| crystal | symmetry | theory | magnetic moment per atom [μB/atom] | expt. |
|---|---|---|---|---|
| ordered AlAs0.25P0.75 | Pm, No. 6 | HSEsol | 0.00 | - |
| RbPbIBr2 | P4/mbm | r2SCAN+rVV10 | 0.00 | - |
| Ni3TlIn2 | P6/mmm, No. 191 | r2SCAN+rVV10 | 0.00 | - |
| BaCu2As2 | P-3m1, No. 164 | r2SCAN | 0.00 | - |
| Ba3SrZn2W2O12 | R3m, No. 160 | r2SCAN | 0.00 | - |
| K2TlInS4 | I-42m, No. 121 | r2SCAN | 0.00 | - |
| Cs2AgNbTe4 | Fddd, No. 70 | r2SCAN+rVV10 | 0.00 | - |
| Cs4PbSe3 | Amm2, No. 38 | PBE | 0.00 | - |
| LiAl2 | I41/amd, No. 141 | r2SCAN | 0.00 | - |
| GdScGe | I4/mmm | r2SCAN | 2.68 | saturation moment per atom 2.467 μB (magnetization at 70 kOe) |
| SrCeN2 | R-3m, No. 166 | r2SCAN | 0.00 | - |
| Li2ZnSiS4 | Pmn21, No. 31 | r2SCAN | 0.00 | - |
| ThO(TeO3) | P21/c, No. 14 | r2SCAN+D4 | 0.00 | - |
| KLiAl2S4 | I-4, No. 82 | PBEsol | 0.00 | - |
| OsN2F4 | C2/m, No. 12 | r2SCAN | 0.00 | - |
| Na3Bi5O12 | Pm, No. 6 | r2SCAN | 0.00 | - |
| LiGdPdGe | F-43m | PBE | 0.00 | - |
| Y2MgPd2 | P4/mbm | PBE | 0.00 | - |
| SrAu2Ge2 | P4/nmm, No. 129 | r2SCAN | 0.00 | - |
| LiTi2O4 | C2/m, No. 12 | r2SCAN+U | 0.00 | - |
| Sc3Bi | P63/mmc, No. 194 | r2SCAN | 0.00 | - |
| ZnMoO4 | C2221 | r2SCAN | 0.00 | - |
| KMgAsO3 | P213 | r2SCAN | 0.00 | - |
| zabuyelite (Li2CO3) | C2/c | PBE0 | 0.00 | - |